Computed values

Within r²SCAN, Cu8Hg3AuGe4Te8S8 (Cm, no. 8) is found to have a V/N of 24 Å³ per atom.

Within r²SCAN, intermetallic Au4InSn3 (P2/c, no. 13) is found to have an average QTAIM atomic volume of Au of 25.8 Å³, an average QTAIM atomic volume of In of 19.1 Å³ and an average QTAIM atomic volume of Sn of 20.5 Å³.

Within r²SCAN, zinc-blende BP (F-43m) (remark: without LO-TO splitting) is found to have a top zone-centre optical mode of 818 cm^-1. Experimentally, it has a highest zone-centre phonon of 794 cm⁻¹ (zinc blende, 300 K, Raman scattering).

Ba2CaSe3 (P-3m1) was studied in r²SCAN and r²SCAN+rVV10, where its electronic contribution to the dielectric constant equals 4.98, its ionic dielectric constant ε_ion equals 6.85, its refraction index equals 2.23, its double refraction equals 0.015, its reflectance R (hν < Eg) equals 0.145 and its αe equals 26.5 Å³ per formula unit.

BaPoS3 (Pnma, no. 62) was studied in r²SCAN+rVV10, where its dNN(Po–S) equals 2.51 Å and its dNN(Ba–S) equals 3.22 Å.

An O vacancy (V_O) in Rb5LiO2Te (P4/mmm, no. 123) was studied in HSE06 (remark: further charges may be stable), where its E(2+/+) - E_VBM equals 0.06 eV, its E_CBM - E(2+/+) equals 1.90 eV, its E(+/0) - E_VBM equals 1.35 eV and its E_CBM - E(+/0) equals 0.61 eV.

Within r²SCAN+rVV10 with HSE06 band edges, interstitial H in Cu2MgGeTe4 (I-42m) (in the growth that favours it most) is found to have a defect formation energy with EF halfway between the VBM and CBM of 1.78 eV.

Within r²SCAN+rVV10, Al2SeS2 (C2/m, no. 12) (300 K) is found to have a cubic force at classical thermal amplitudes (% of harmonic) of 17, a percent of heat-carrying phonon scattering due to four-phonon processes of 17 and a percentage of κ_lat carried by phonon coherences of 4.

Ca3GeO (Imma, no. 74) (+2.25% biaxial (001) strain at constant perpendicular cell length) was studied in HSE06, where its computed minimum vertical band gap equals 0.632 eV, its E(ε) − E(0) equals 9.860 meV/atom and its average of the two in-plane principal stresses (tension taken as positive) equals 3.164 GPa. In experiments on unstrained Ca3GeO (Imma), the band gap is 0.8 eV (powder, diffuse reflectance).

Within r²SCAN+rVV10, Tl3Fe2Se4 (C2/m) is found to have a 6s-projected electron count per Tl site in the occupied bands of 1.9, a normalized first moment of the occupied Tl 6s projected density of states about the VBM of -4.70 eV, a 6p-projected electron count per Tl site in the occupied bands of 1.0, a 3d-projected electron count per Fe site in the occupied bands of 6.4, a normalized first moment of the occupied Fe 3d projected density of states about the VBM of -3.51 eV and a 4p-projected electron count per Se site in the occupied bands of 4.6.

Within r²SCAN+rVV10, Ba4Bi6Se13 (barium bismuth selenide) (P21/m, no. 11) is found to have an energy above the convex hull of 0.0 meV/atom, a crystal binding energy relative to isolated atoms of 3.74 eV atom⁻¹, a density ρ of 6.64 g cm⁻³ and a spin-orbit-corrected formation energy per atom of -1.088 eV atom⁻¹.

Within r²SCAN, intermetallic VNi4Pt4 (P1, no. 1) is found to have a resistivity × MFP, worst axis of 15.6 ×10⁻¹⁶ Ω m² and a current spin polarisation P of 18 %.